Simulation summary

r2SCAN+rVV10 gives K2CuFeCl6 (P21) a ρ of 2.99 g/cm3, a formation energy with respect to competing phases of 12 meV/atom, a cohesive energy per atom of 3.42 eV atom⁻¹ and a total density of states (TDOS) at E_F of 0.75 per eV per atom.

In experiments on O2Si (P42/mnm), the volume is 7.77 Å³/atom (300 K, diffraction). DFT-PBEsol predicts that stishovite (O2Si) has a volume per atom of 8 A^3/atom.

GFN1-xTB (tight binding) predicts that trigonal ordered Ge0.25Si0.75 (P3m1) (-0.5% [0001] uniaxial strain) has a directionally averaged hole effective mass (harmonic mean) of 0.317 m₀, a strain energy of 0.261 meV/atom and a uniaxial stress (tension positive) of -0.750 GPa.

r2SCAN+rVV10 gives trigonal lithium palladium ruthenium fluoride LiPdRuF6 (P312) a net magnetization of 0.0 μB per atom.